{"formula": "HfAlInS₅", "sg": "P3̄m1, No. 164", "xc": "r²SCAN+rVV10", "calculated min. direct gap [eV]": 1.95}
{"formula": "Cr₂FeRbO₈", "sg": "C2/m, No. 12", "xc": "r²SCAN+U", "calculated min. direct gap [eV]": 2.23}
{"formula": "monoclinic Cu₂SiS₃", "experiment": "band gap 2.56 eV (powder)", "xc": "DFT (PBE)", "calculated min. direct gap [eV]": 1.05}
{"formula": "BiSbTe₃", "sg": "R3m, No. 160", "xc": "r²SCAN+D3", "calculated min. direct gap [eV]": 0.51}
{"formula": "Mg2In2Se5", "sg": "Imm2", "xc": "hybrid DFT (HSE06)", "calculated min. direct gap [eV]": 1.37}
{"formula": "GaZnSrP₂", "sg": "R3̄m, No. 166", "xc": "hybrid DFT (HSE06)", "calculated min. direct gap [eV]": 1.00}
{"formula": "IrKS₂", "sg": "P3̄m1, No. 164", "xc": "DFT (PBE)", "calculated min. direct gap [eV]": 1.37}
{"formula": "PdK₂CsF₅", "sg": "P4/mbm, No. 127", "xc": "hybrid DFT (HSE06)", "calculated min. direct gap [eV]": 4.72, "mass per unit volume [g/cm³]": 3.94, "energy relative to competing phases [meV per atom]": 1}
{"formula": "LuNaO₂", "sg": "I4₁/amd, No. 141", "xc": "hybrid DFT (HSE06)", "calculated min. direct gap [eV]": 5.62, "mass per unit volume [g/cm³]": 7.41, "energy relative to competing phases [meV per atom]": 14}
{"formula": "Ba2MnO2(CO3)", "sg": "Pmc21", "xc": "DFT (r2SCAN)", "calculated min. direct gap [eV]": 1.63}
{"formula": "RbZn2(BO3)Cl2", "sg": "R32", "xc": "hybrid DFT (HSE06)", "calculated min. direct gap [eV]": 5.93, "mass per unit volume [g/cm³]": 2.89, "energy relative to competing phases [meV per atom]": -30}
{"formula": "magnesium chlorite", "sg": "C2/m, No. 12", "xc": "hybrid DFT (HSE06)", "calculated min. direct gap [eV]": 3.64}
{"formula": "silver sulfocyanide", "sg": "P6₃mc, No. 186", "xc": "hybrid DFT (HSE06)", "calculated min. direct gap [eV]": 3.40}
{"formula": "Ba2TiSnO6", "sg": "Fm-3m", "xc": "r²SCANh", "calculated min. direct gap [eV]": 4.41, "calculated band-gap energy (incl. SOC) [eV]": 4.35, "mass per unit volume [g/cm³]": 6.72, "energy relative to competing phases [meV per atom]": -2}
{"formula": "CsKCuP", "sg": "Ama2", "xc": "hybrid DFT (HSE06)", "calculated min. direct gap [eV]": 1.87}
{"formula": "CdMg₅S₆", "sg": "R3, No. 146", "xc": "r²SCANh", "calculated min. direct gap [eV]": 4.16, "mass per unit volume [g/cm³]": 2.56, "energy relative to competing phases [meV per atom]": 20}
{"formula": "AgBaSF", "sg": "P4/nmm, No. 129", "xc": "hybrid DFT (HSE06)", "calculated min. direct gap [eV]": 2.59}
{"formula": "ZrC₂N₄", "sg": "C2/m, No. 12", "xc": "hybrid DFT (HSE06)", "calculated min. direct gap [eV]": 3.09}
{"formula": "magnesium fluorotitanate", "sg": "Fm3̄m, No. 225", "xc": "hybrid DFT (HSE06)", "calculated min. direct gap [eV]": 6.86}
{"formula": "NbLi₂NaS₄", "sg": "I4̄2m, No. 121", "xc": "DFT (r2SCAN)", "calculated min. direct gap [eV]": 2.87}
{"formula": "Cs₂HfB₂O₆", "sg": "R3̄m, No. 166", "xc": "hybrid DFT (HSE06)", "calculated min. direct gap [eV]": 5.71}
{"formula": "VNiO₃", "sg": "R3̄, No. 148", "xc": "hybrid DFT (HSE06)", "calculated min. direct gap [eV]": 2.64}
{"formula": "NbTiSrKO₆", "sg": "F4̄3m, No. 216", "xc": "hybrid DFT (HSE06)", "calculated min. direct gap [eV]": 3.10}
{"formula": "YBiS2I2", "sg": "Pmm2", "xc": "hybrid DFT (HSE06)", "calculated min. direct gap [eV]": 2.67}
{"formula": "NH₄VCl₃", "sg": "C222₁, No. 20", "xc": "r²SCAN+rVV10", "calculated min. direct gap [eV]": 2.41}
{"formula": "AlMn₂NaO₆", "sg": "Cmcm, No. 63", "xc": "hybrid DFT (HSE06)", "calculated min. direct gap [eV]": 4.32}
{"formula": "Rb3AuPb2Sn2", "sg": "Pmmn", "xc": "r²SCAN+rVV10", "calculated min. direct gap [eV]": 0.73}
{"formula": "chalcopyrite copper thiogallate", "experiment": "band gap 2.48 eV (chalcopyrite, polycrystal, 300 K, direct, photoacoustic spectroscopy)", "xc": "hybrid DFT (HSE06)", "calculated min. direct gap [eV]": 2.15}
{"formula": "potassium azide", "sg": "C2/m, No. 12", "xc": "hybrid DFT (HSE06)", "calculated min. direct gap [eV]": 5.29}
{"formula": "BiAu₂Cs", "sg": "P4/nmm, No. 129", "xc": "hybrid DFT (HSE06)", "calculated min. direct gap [eV]": 1.77}
{"formula": "caesium thorate", "sg": "C2/m, No. 12", "xc": "hybrid DFT (HSE06)", "calculated min. direct gap [eV]": 3.78, "calculated band-gap energy (incl. SOC) [eV]": 3.64}
{"formula": "sulvanite VCu₃S₄", "xc": "r²SCAN+rVV10", "calculated min. direct gap [eV]": 1.54}